Calculated properties

Calculations on La4As2O4S5 in #1 with r2SCAN+rVV10 yield a net magnetization of 0.00 μB per atom. With r²SCAN, we obtain for a (100)-oriented slab of Mg2TaN3 (approximately 10 Å in thickness, {11-20}-oriented with respect to the parent hexagonal axes) a VBM depth below vacuum of 4.86 eV. Calculations on ScPt2Zn3 in #191 with GGA-PBEsol yield a stiffness matrix element C33 of 292.9 GPa, a stiffness matrix element C44 of 52.81 GPa, a direction-averaged Drude plasma frequency of 6.162 eV, a ħω_p,ab of 5.017 eV, a Drude plasma frequency for light polarized along c of 7.973 eV and an orientationally averaged ρλ figure of merit of 9.530 10⁻¹⁶ Ω m². With r²SCAN, we obtain for K7PbBi2B15O30 in R32 an occupation n_6s per Bi atom of 1.8, a mean energy of the filled bismuth 6s states measured from the valence band edge of -8.20 eV, an occupation n_6p per Bi atom of 1.2, a mean energy of the filled bismuth 6p states measured from the valence band edge of -4.74 eV, an occupation n_2p per B atom of 1.1 and a mean energy of the filled boron 2p states measured from the valence band edge of -5.95 eV. Calculations on Co(H2PO4)2·2H2O in #14 with r2SCAN+U+rVV10 yield a square root of the per-axis mean-square displacement (MSD) of Co at 0 K of 0.044 angstrom, a square root of the per-axis mean-square displacement (MSD) of H at 0 K of 0.130 angstrom, a square root of the per-axis mean-square displacement (MSD) of P at 0 K of 0.045 angstrom and a square root of the per-axis mean-square displacement (MSD) of O at 0 K of 0.066 angstrom. With r2SCAN+D4, we obtain for Lu2YC in #164 a bulk modulus K of 65 GPa. With SCAN+rVV10, we obtain for Pb2NbO4 in #139 a cell volume per atom of 15.0 Å3/atom. As measured, Y2Ti2O7 (Fd-3m) has a formation enthalpy of -3870 kJ/mol (powder, 298.15 K, oxide melt solution calorimetry). Calculations on pyrochlore Y2Ti2O7 with r2SCAN0 yield a formation enthalpy of -3.73 eV atom⁻¹. With r²SCAN, we obtain for Mg3In4Sn4 in #12 a stiffness coefficient c44 of 9.7 GPa, a stiffness coefficient c55 of 11.7 GPa, a stiffness coefficient c66 of 24.4 GPa, a stiffness coefficient c15 of 0.7 GPa, a stiffness coefficient c25 of 1.1 GPa and a stiffness coefficient c35 of -3.7 GPa. With r²SCAN, we obtain for La2YAlO in #123 an occupation n_3p per Al atom of 2.2, an occupied Al 3p band center relative to the Fermi level of -1.49 eV, an occupation n_2p per O atom of 4.7 and an occupied O 2p band center relative to the Fermi level of -5.78 eV. Calculations on HfTaGaC in #164 (-1% (11-20) biaxial strain) with PET-MAD-S 1.6 (machine-learned potential) yield a strain energy of 3.318 meV/atom and a direction-averaged in-plane stress σip (positive for tension) of -3.459 GPa. With DD-RSH-CAM, we obtain for Si on Ga's site in SrGaAlS4 in P4/nbm (remark: further charges may be stable) a charge-state transition level (+/-) referenced to the VBM of 4.15 eV and a charge-state transition level (+/-) under the CBM of 0.50 eV. Calculations on the (210) surface of NiPt2 in Pnma with r²SCAN yield a workfunction of 5.23 eV. Calculations on Y5O4(SeO3)2Cl3 in C2/m with r²SCAN yield a formation energy relative to the convex hull of 5 meV/atom, a cohesive energy of 5.74 eV atom⁻¹ and a density of 4.47 g/cc. With HSE06, we obtain for Zn2PtO4 in #91 (temperature: 300) a κL along the highest-κL direction (BTE, HSE06, 300 K) of 21.34 W/(m·K), a Tr(κL)/3 of the isotope-pure crystal at 300 K from the phonon Boltzmann equation with HSE06 of 19.93 W/(m·K), a relative contribution of four-phonon processes to the scattering of heat-carrying modes at 300 K, from the Boltzmann transport equation with HSE06 of 4.4 %, a cutoff MFP giving half of the total lattice thermal conductivity at 300 K by the BTE with the HSE06 hybrid functional of 252.9 nm, an a-axis lattice thermal conductivity at 300 K (BTE, HSE06) of 18.91 W/(m·K) and a b-axis lattice thermal conductivity at 300 K (HSE06, phonon BTE) of 18.91 W/(m·K). With r²SCAN, we obtain for Ca3La2Ge4 in P21/c a La-site Vzz of 10.6 ×10²¹ V/m², an asymmetry parameter η of the La EFG tensor of 0.29, an absolute value of the nuclear quadrupole coupling constant of lanthanum of 52.7 MHz and a highest NQR transition frequency for La of 11.2 MHz. With r²SCAN, we obtain for Cu2Al in #63 a real dielectric function ε1(633 nm) of -1.5 and an Im(ε) at 633 nm of 10. With r2SCAN+rVV10 with HSE06 band edges, we obtain for ZrCl2 (0001)/MgTiO3 (0001) a VBM of ZrCl2 relative to MgTiO3 of 2.21 eV and a CBM of ZrCl2 relative to MgTiO3 of -1.69 eV. Calculations on Sc4Ru2PdIn in #166 with r²SCAN yield a shear modulus G of 42.9 GPa, a Young's modulus of 115 GPa, a Poisson's ratio of 0.35, a density of 6.97 g/cc, a bulk modulus (K) of 125 GPa and a universal elastic anisotropy (AU) of 0.15. Calculations on Fe9Ge in #12 with r²SCAN yield a Ge-site Vzz of 1.03 ×10²¹ V/m², an asymmetry parameter η of the Ge EFG tensor of 0.84, an absolute value of the nuclear quadrupole coupling constant of germanium of 4.87 MHz and a highest NQR transition frequency for Ge of 0.762 MHz. With r²SCAN, we obtain for recoil-free γ-ray resonance absorption by tin-119 in CaSn7 in #225 a mean isomer shift δ with respect to CaSnO3 or SnO2 of 2.81 mm/s. With HSE06, we obtain for SnGe5SSe5 in #6 a theoretical energy gap of 0.44 eV. Calculations on BiSiTe3 in #148 with r2SCAN + spin-orbit coupling (remark: The undoped crystal's own electrons and holes change the coefficient by 10 μV/K or more up to 10¹⁹ per cm³ at 600 K and up to 10¹⁹ at 900 K, and the second set's often at heavier doping and lower temperature too. Those values, of which some even have their sign reversed, hang on the gap, and on giving electrons and holes the same relaxation time. r2SCAN usually makes a gap too narrow. HSE06 gives these bands a gap of 0.39 eV) yield an undoped conductivity σ divided by scattering time τ at 300 K of 0.0025 ×10¹⁸ per Ω m s, an undoped conductivity σ divided by scattering time τ at 600 K of 0.13 ×10¹⁸ per Ω m s and an undoped conductivity σ divided by scattering time τ at 900 K of 0.67 ×10¹⁸ per Ω m s. With r2SCAN+U, we obtain for BaCr3(BO3)4 in #155 a density of electronic states at εF of 0.41 per eV per atom. Calculations on the (10-11) surface plane of Ba2CaTe3 in #164 (outermost layer half a layer of Ca, subsurface Te, from the bulk band edges) with HSE06 yield a VBM depth below vacuum of 4.57 eV. When Sb2O3 (Pccn) is measured, the optical gap is 3.32 eV (taking the transition as direct, at an unstated temperature, by diffuse reflectance, on a powder) and the optical gap is 3.3 eV (orthorhombic). Calculations on valentinite (Sb2O3) with r²SCAN yield a theoretical smallest valence-to-conduction band separation at the same k-point of 2.66 eV and a theoretical Eg (with SOC) of 2.65 eV. Calculations on Zr3GeO in #63 with r2SCAN+rVV10 yield a net magnetization of 0.00 μB per atom. With r²SCAN, we obtain for Pb substituting for Pt in Pt2CuAl3 in P-4m2 (1 in 8) a cell length c of 6.010 angstrom, an average distance from the impurity site to the 8 nearest atoms of 2.867 angstrom and a lattice volume change on a per-atom basis of 4.083 %. Calculations on YAg2Al in P63/mmc (on the lattice of YPd2Al) with vdW-DF yield an electronic DOS in a window of about ±0.2 eV centered on the Fermi energy of 0.622 states/eV per atom. Calculations on CuCoBrCl3 in #1 with r2SCAN+U+rVV10 shifted to the HSE06 gap yield a theoretical absorption onset energy minus bandgap of 0.05 eV, a photon energy at which the direct absorption coefficient reaches 10 μm⁻¹ of 2.35 eV, a direct absorption coefficient at 589 nm of 0.00 per μm and a η_max of an ideal 0.5 μm thick solar cell (direct transitions only) of 17.3 %. With r²SCAN, we obtain for La2Pt4ZnAg3 in #21 (+1% (100) biaxial strain) a cell volume per atom of 20.7 Å3/atom. With GGA-PBEsol, we obtain for the (110) surface of Sc4O in Cmce (8.4 Å film) an average nearest-neighbor distance ⟨dNN⟩ of 2.152 angstrom, a film thickness t from the outermost nuclear positions of 7.104 angstrom and a shortest interatomic distance d_min of 2.049 angstrom.